| Crystal | Symmetry | System | measured | Method | Average volume per atom [Å³ per atom] |
|---|---|---|---|---|---|
| Mn2SnGe | Cmcm | - | - | DFT (r2SCAN) | 19.0 |
| ordered Sr₀.₅Ca₀.₅ZnF₄ | I4̄, tetragonal | - | - | DFT (r2SCAN) | 13.5 |
| KAgHg₂Cl₈ | P1̄, triclinic | - | - | r2SCAN+rVV10 | 28.4 |
| RbMn₂PuBr₈ | P3̄, trigonal | - | - | r2SCAN+U+rVV10 | 33.6 |
| ZrNiPt2 | P4/mmm | - | - | DFT (r2SCAN) | 15.2 |
| Bi₈Ni₈O₂₃ | Pmc2₁, orthorhombic | - | - | r2SCAN+U | 12.7 |
| LuMnAsTe | P4/nmm, tetragonal | - | - | r2SCAN+rVV10 | 26.1 |
| Cu₂MgO₃ | Pmmn, orthorhombic | - | volume = 9.94 Å³/atom (diffraction) | DFT (r2SCAN) | 10.0 |
| Li₅Ti₂V₅O₁₂ | P1, triclinic | - | - | r2SCAN+U | 9.1 |
| AlTa₃N₆ | I4₁/amd, tetragonal | - | - | DFT (r2SCAN) | 12.2 |
| GdSn22SbO48 | Cm | - | - | DFT (r2SCAN) | 12.2 |
| IrPtAl₂ | R3̄m, rhombohedral | 4 + 4 superlattice | - | PET-MAD-S 1.6 (machine-learned potential) | 14.0 |
| Mg2Hf4Zr | Cmmm | - | - | DFT (r2SCAN) | 23.1 |
| Nb₅Mn₄Fe | P4/mmm, tetragonal | - | - | DFT (r2SCAN) | 14.3 |
| beta-NbH | - | - | - | r2SCAN+rVV10 | 10.5 |
| NiHf₂O₅ | Cc, monoclinic | - | - | r2SCAN+U | 11.7 |
| Ca2Ni2Zn3 | C2/m | - | - | DFT (r2SCAN) | 18.0 |
| Ca₂FeO₃Cl | P4/nmm, tetragonal | - | volume = 14.44 Å³/atom (diffraction) | r2SCAN+D3(BJ) | 14.2 |
| ordered Rb₀.₅K₁.₅NaAs | P3m1, trigonal | -3% uniaxial strain along [11-20] | - | vdW-DF-cx | 32.5 |
| C11H9N3O4 | P21/m | - | - | r2SCAN+rVV10 | 9.3 |
| Au₃Sb₂ | C2/c, monoclinic | - | - | DFT (r2SCAN) | 24.0 |
| ordered GaAlTe₀.₅S₁.₅Se | P1, triclinic | - | - | DFT (r2SCAN) | 25.1 |
| ordered Sr₀.₅Ca₀.₅O₂ | P2/c, monoclinic | - | - | hybrid DFT (HSE06) | 13.9 |
| Hf₂FeAl₃ | Pmna, orthorhombic | - | - | DFT (r2SCAN) | 16.4 |
| Ga | R3̄m, rhombohedral | -1.5% biaxial strain in the (0001) plane | unstrained Ga (Cmcm): volume = 18.63 Å³/atom (220 K, diffraction) | DFT (r2SCAN) | 21.1 |
| MnPt₁₂In₃ | P4/mmm, tetragonal | - | - | DFT (r2SCAN) | 15.9 |
| YCu₂GaAl | Imm2, orthorhombic | - | - | DFT (r2SCAN) | 17.0 |
| Mg2Sc6CO | Fm-3m | - | - | DFT-PBEsol | 18.3 |
| BaMoS₃ | P2₁/m, monoclinic | - | - | DFT (r2SCAN) | 26.1 |
| HfRh₅ | Cmmm, orthorhombic | - | - | hybrid DFT (HSE06) | 14.5 |
| Y₂Ni₂Cu₃ | C2/m, monoclinic | - | - | DFT (r2SCAN) | 16.1 |
| Y₂Rh₅GeB₂ | P4/mbm, tetragonal | - | - | DFT (r2SCAN) | 14.1 |